{"formula": "orthorhombic CuIrSc", "sg": "Cmcm, No. 63", "xc": "DFT (PBEsol)", "average volume per atom [Å^3/atom]": 15.7}
{"formula": "monoclinic PdNiRbF6", "sg": "C2, No. 5", "xc": "r2SCAN+U", "average volume per atom [Å^3/atom]": 17.0}
{"formula": "PbFCl-type GdOCl", "case": "[001] axis strained uniaxially by -3%", "xc": "SevenNet-0 (machine-learned potential)", "average volume per atom [Å^3/atom]": 17.7}
{"formula": "cubic Co4MoZr", "sg": "F-43m, No. 216", "xc": "DFT (PBEsol)", "average volume per atom [Å^3/atom]": 12.4}
{"formula": "monoclinic ScY5N6", "sg": "C2/m, No. 12", "xc": "r2SCAN meta-GGA", "average volume per atom [Å^3/atom]": 14.1}
{"formula": "monoclinic Sc6As2PS3", "sg": "C2/m, No. 12", "xc": "OFR2", "average volume per atom [Å^3/atom]": 18.5}
{"formula": "trigonal Sn2SbO6", "sg": "P3, No. 143", "xc": "r2SCAN+rVV10", "average volume per atom [Å^3/atom]": 12.5}
{"formula": "monoclinic ZnMg2Te3", "sg": "Cc, No. 9", "xc": "r2SCAN+rVV10", "average volume per atom [Å^3/atom]": 31.6}
{"formula": "hexagonal Ti2LiCO2", "sg": "P63/mmc, No. 194", "xc": "r2SCAN meta-GGA", "average volume per atom [Å^3/atom]": 9.6}
{"formula": "monoclinic RuMnLiO6", "sg": "C2, No. 5", "xc": "r2SCAN meta-GGA", "average volume per atom [Å^3/atom]": 11.6}
{"formula": "monoclinic Sn3AlSr3", "sg": "C2/m, No. 12", "xc": "r2SCAN meta-GGA", "average volume per atom [Å^3/atom]": 31.9}
{"formula": "monoclinic CeSeCl", "sg": "P21/c, No. 14", "xc": "r2SCAN+rVV10", "average volume per atom [Å^3/atom]": 29.6}
{"formula": "tetragonal Bi3Pd4Ba2Sb", "sg": "P-4m2, No. 115", "xc": "r2SCAN+rVV10", "average volume per atom [Å^3/atom]": 25.6}
{"formula": "monoclinic GaCaSr", "sg": "C2/m, No. 12", "xc": "r2SCAN meta-GGA", "average volume per atom [Å^3/atom]": 33.5}
{"formula": "K2LiPSe4", "sg": "Fddd", "xc": "r2SCAN+rVV10", "average volume per atom [Å^3/atom]": 29.0}
{"formula": "rhombohedral SiP", "sg": "R3m, No. 160", "xc": "rev-vdW-DF2", "average volume per atom [Å^3/atom]": 20.5, "measured": "SiP (Cmc21): volume 20.64 Å³/atom (293 K, diffraction)"}
{"formula": "tetragonal HgAt2", "sg": "P42/nmc, No. 137", "xc": "DFT-LDA", "average volume per atom [Å^3/atom]": 41.3}
{"formula": "triclinic Ca3SrSb4S8F4", "sg": "P1, No. 1", "xc": "r2SCAN+rVV10", "average volume per atom [Å^3/atom]": 21.4}
{"formula": "cubic HfPd3", "sg": "Pm-3m, No. 221", "xc": "DFT (PBEsol)", "average volume per atom [Å^3/atom]": 15.4, "measured": "HfPd3 (P63/mmc): volume 15.57 Å³/atom (diffraction)"}
{"formula": "rhombohedral InCsI2", "sg": "R-3m, No. 166", "xc": "PET-MAD-S 1.6 (machine-learned potential)", "average volume per atom [Å^3/atom]": 49.5}
{"formula": "tetragonal ordered Ba0.8Sr0.2Zn", "sg": "P4/mmm, No. 123", "xc": "r2SCAN meta-GGA", "average volume per atom [Å^3/atom]": 33.0}
{"formula": "tetragonal Nb2ScYO8", "sg": "I-4, No. 82", "xc": "r2SCAN meta-GGA", "average volume per atom [Å^3/atom]": 11.6}
{"formula": "tetragonal InLi2AsS4", "sg": "I-42m, No. 121", "xc": "r2SCAN meta-GGA", "average volume per atom [Å^3/atom]": 21.9}
{"formula": "orthorhombic PdKRbSe2", "sg": "Imm2, No. 44", "xc": "r2SCAN+rVV10", "average volume per atom [Å^3/atom]": 27.7}
{"formula": "monoclinic Sn2Cu2Eu", "sg": "C2/m, No. 12", "xc": "r2SCAN meta-GGA", "average volume per atom [Å^3/atom]": 21.5}
{"formula": "tetragonal Ta8Si3C", "sg": "P422, No. 89", "xc": "HSE06 hybrid DFT", "average volume per atom [Å^3/atom]": 15.2}
{"formula": "orthorhombic PdNiCa2", "sg": "Immm, No. 71", "xc": "r2SCAN meta-GGA", "average volume per atom [Å^3/atom]": 20.6}
{"formula": "monoclinic C7H4IN", "sg": "P21/c, No. 14", "xc": "r2SCAN+rVV10", "average volume per atom [Å^3/atom]": 13.1}
{"formula": "monoclinic Sn2In2Au3", "sg": "C2/m, No. 12", "xc": "r2SCAN meta-GGA", "average volume per atom [Å^3/atom]": 23.7}
{"formula": "AlB2-type Al2Th", "xc": "r2SCAN meta-GGA", "average volume per atom [Å^3/atom]": 23.4, "measured": "volume 23.13 Å³/atom (diffraction)"}
{"formula": "orthorhombic CuFeSi", "sg": "Cmcm, No. 63", "xc": "r2SCAN meta-GGA", "average volume per atom [Å^3/atom]": 11.6}
{"formula": "orthorhombic ZnCu2GeS2Se2", "sg": "Fmm2, No. 42", "xc": "DFT-LDA", "average volume per atom [Å^3/atom]": 19.7}